Calculated properties

In8 Mg2 Ni1 (No. 123)
functional: r2SCAN, quasi-harmonic to first order, at constant pressure, with the electrons' part, if any
heat capacity at constant pressure at 300 K (r2SCAN): 288 J/(mol K)

Ga2 Hg3 S6 (No. 146)
functional: r2SCAN+rVV10, quasi-harmonic to first order, at constant pressure, with the electrons' part, if any
heat capacity at constant pressure at 300 K (r2SCAN): 253 J/(mol K)

Ge5 Ti6 (No. 72)
functional: r2SCAN, quasi-harmonic to first order, at constant pressure, with the electrons' part, if any
heat capacity at constant pressure at 300 K (r2SCAN): 261 J/(mol K)

O8 Sn3 Zr1 (No. 13)
functional: r2SCAN, quasi-harmonic to first order, at constant pressure, with the electrons' part, if any
heat capacity at constant pressure at 300 K (r2SCAN): 226 J/(mol K)

Lu2Sn2O7 (Fd-3m)
functional: r2SCAN, quasi-harmonic to first order, at constant pressure, with the electrons' part, if any
heat capacity at constant pressure at 300 K (r2SCAN): 218 J/(mol K)
experiment: heat capacity = 212.4 J/(mol K) (powder, 298.15 K, adiabatic calorimetry)

Ag3 Au1 In2 O24 S6 (No. 2)
functional: r2SCAN, quasi-harmonic to first order, at constant pressure, with the electrons' part, if any
heat capacity at constant pressure at 300 K (r2SCAN): 608 J/(mol K)

Cu2ZnSnSe2S2 (Fmm2)
functional: r2SCAN, quasi-harmonic to first order, at constant pressure, with the electrons' part, if any
heat capacity at constant pressure at 300 K (r2SCAN): 188.8 J/(mol K)

F12 Fe2 K1 Li2 Rb3 (No. 224)
functional: r2SCAN, quasi-harmonic to first order, at constant pressure, with the electrons' part, if any
heat capacity at constant pressure at 300 K (r2SCAN): 474 J/(mol K)

O2 Pd1 Zn1 (No. 131)
functional: r2SCAN, quasi-harmonic to first order, at constant pressure, with the electrons' part, if any
heat capacity at constant pressure at 300 K (r2SCAN): 78.8 J/(mol K)

Al9 Ir3 Sc2 (No. 15)
functional: r2SCAN, quasi-harmonic to first order, at constant pressure, with the electrons' part, if any
heat capacity at constant pressure at 300 K (r2SCAN): 314 J/(mol K)

N12 Nb7 Ti1 (No. 6)
functional: r2SCAN, quasi-harmonic to first order, at constant pressure, with the electrons' part, if any
heat capacity at constant pressure at 300 K (r2SCAN): 364 J/(mol K)

Hf3Te2 (I4/mmm)
functional: r2SCAN+rVV10, quasi-harmonic to first order, at constant pressure, with the electrons' part, if any
heat capacity at constant pressure at 300 K (r2SCAN): 123.5 J/(mol K)

Al3 B1 S6 (No. 173)
functional: r2SCAN, quasi-harmonic to first order, at constant pressure, with the electrons' part, if any
heat capacity at constant pressure at 300 K (r2SCAN): 201 J/(mol K)

2H-LiTaSe₂
functional: r2SCAN+rVV10, quasi-harmonic to first order, at constant pressure, with the electrons' part, if any
heat capacity at constant pressure at 300 K (r2SCAN): 93.2 J/(mol K)

Be2 Ge1 O4 (No. 58)
functional: r2SCAN, quasi-harmonic to first order, at constant pressure, with the electrons' part, if any
heat capacity at constant pressure at 300 K (r2SCAN): 106.4 J/(mol K)

Sn3GeO8 (Immm)
functional: r2SCAN, quasi-harmonic to first order, at constant pressure, with the electrons' part, if any
heat capacity at constant pressure at 300 K (r2SCAN): 220 J/(mol K)